Computed values

Compound & Symmetry & Case & Method & Remark & Result & experimental value \\
\hline
TiNbGe & P4/nmm & - & r2SCAN meta-GGA & - & interband ε2 (0.5 eV) 69; interband ε2 (0.75 eV) 50; interband ε2 (1 eV) 39; interband ε2 (1.25 eV) 32; interband ε2 (1.5 eV) 26; interband ε2 (2 eV) 19 & - \\
C6H10O2S & Pnma & - & r2SCAN+rVV10 & - & volume 9 Å³/atom & volume 9.68 Å³/atom (291 K, diffraction) \\
yttrium dititanate & Cmc2_1 & holes & HSE06+SOC & The holes are so heavy that they may hop rather than move in bands, which the calculation assumes & Seebeck coefficient at 900 K (doping 1e+18 per cm³) 858 μV/K; Seebeck coefficient at 900 K (doping 1e+19 per cm³) 660 μV/K; Seebeck coefficient at 900 K (doping 1e+20 per cm³) 461 μV/K; Seebeck coefficient at 900 K (doping 1e+21 per cm³) 263 μV/K & - \\
InGaZnO4 & P2/m & Al on Ga's site next to a vacancy of In, an ordered alloy & HSE06 hybrid DFT & Al_Ga–v_In can rearrange into a lower defect & binding energy (positive if they attract) (Al_Ga(0) + v_In(-3) → Al_Ga–v_In(-3)) -0.02 eV & - \\
rhombohedral chromium tribromide & - & - & r2SCAN+U+rVV10 & - & energy above hull 0.0 meV/atom; density 4.55 g/cm³ & density 4.68 g/cm³ \\
Ag3Hg2Al3Te8 & P-4 & - & HSE06 hybrid DFT & - & computed band gap 1.4 eV & - \\
Ga2TeS4 & I4/m & holes & r2SCAN+SOC & - & Seebeck coefficient at 600 K (doping 1e+18 per cm³) 663 μV/K; Seebeck coefficient at 600 K (doping 1e+19 per cm³) 466 μV/K; Seebeck coefficient at 600 K (doping 1e+20 per cm³) 274 μV/K; Seebeck coefficient at 600 K (doping 1e+21 per cm³) 120 μV/K & - \\
SrGeS2 & Pm & - & r2SCAN meta-GGA & - & highest phonon frequency 380 cm-1; highest longitudinal phonon frequency at gamma 379 cm-1; mean phonon frequency 169 cm-1; Debye temperature of the mean phonon frequency 325 K; widest phonon gap 59 cm-1; zero point energy 31.5 meV/atom & - \\
Ba2ZnPaO6 & Fm-3m & - & r2SCAN meta-GGA & - & net spin moment (with spin-orbit coupling) 0.52 μB per formula unit & - \\
C2H6O6Sr & P212121 & - & HSE06 hybrid DFT & - & computed least direct gap 7.09 eV; computed band gap with spin-orbit coupling 7.09 eV & - \\
ScPtZn4 & Pmma & - & r2SCAN meta-GGA & - & absorption of a small sphere in water (400 to 700 nm) 17 μm²/μm³; absorption of a small sphere in water (700 to 1350 nm) 5.2 μm²/μm³ & - \\
Hf5CuSn3 & P63/mcm & - & DFT (PBEsol) & - & volume 20 Å³/atom & - \\
PaCoAl & P-62m & - & r2SCAN meta-GGA & - & energy of formation -0.5 eV/atom & - \\
BYNO & Pn-3 & - & HSE06 hybrid DFT & - & computed band gap with spin-orbit coupling 4.47 eV & Ba2YNbO6 (Fm-3m): band gap 3.8 eV (powder, diffuse reflectance) \\
monoclinic zirconia & P2_1/c & complex formed by a Ti dopant on a Zr site and a Ge dopant on a Zr site & HSE06 hybrid DFT & the host may rearrange around Ge_Zr–Ti_Zr(+2) & net spin moment (charge +2) 2 μB & - \\
Na3BiPu2Se6 & C2/m & - & r2SCAN+rVV10 shifted to the HSE06 gap & - & computed onset above band gap 0.12 eV; direct absorption at 589 nm 0.00 per μm; efficiency of an ideal solar cell 0.5 μm thick by direct absorption 7.6 % & - \\